| compound | unit cell volume [Å³], measured |
|---|---|
| CdSnP2 (I-42d, 16 atoms per cell, X-ray diffraction) | 400.8 |
| TiS2 (P-3m1, Z = 1, X-ray powder diffraction) | 57.26 |
| Be (α, hcp (A3), P63/mmc, 2 atoms per cell) | 16.39 |
| NaCl (Fm-3m, Z = 4) | 178.2 |
| CoTi (CsCl type, Pm-3m, 2 atoms per cell) | 26.62 |
| CoF3 (R-3c, hexagonal axes, 24 atoms per cell, 295 K, time-of-flight neutron powder diffraction) | 290.3 |
| InMnBr3 (Pnma, Z = 4) | 577.7 |
| LaF3 (hexagonal, P-3c1, Z = 6) | 328.8 |
| YNiIn (Fe2P type, P-62m, 9 atoms per cell) | 183.6 |
| KLiH6C6O7 (P-1, Z = 2, 300 K, diffraction) | 415.3 |
| CsUF6 (rhombohedral, R-3, hexagonal axes, Z = 3) | 469.7 |
| BaCuSb (BeZrSi type, P63/mmc, 6 atoms per cell) | 173.5 |
| CrGaCo2 (Fm-3m, 16 atoms per cell, diffraction) | 195.6 |
| MgH8C3N2O6 (P212121, Z = 4, 110 K, diffraction) | 802 |
| LaPb3 (L1_2, Pm-3m, Z = 1) | 116.9 |
| LaN (rock salt, Fm-3m, Z = 4) | 147.7 |
| AgC3N4H6Cl (Pnma, 60 atoms per cell, 100 K, diffraction) | 669.6 |
| CeVO4 (zircon, I41/amd, Z = 4) | 355.6 |
| Cs(UO2)(NO3)3 (R-3c, hexagonal axes, Z = 6, X-ray diffraction) | 1570 |
| Cs3NiF7 (K3SiF7 type, P4/mbm, Z = 2) | 427.3 |
| ZrCr2 (MgCu2 type, Fd-3m, 24 atoms per cell) | 372.2 |
| BaSi2O5 (C2/c, 96 atoms per cell, diffraction) | 1458 |
| H6C5O2F6 (P1, 38 atoms per cell, 173 K, diffraction) | 368 |
| NaTl (Fd-3m, 16 atoms per cell, diffraction) | 415.5 |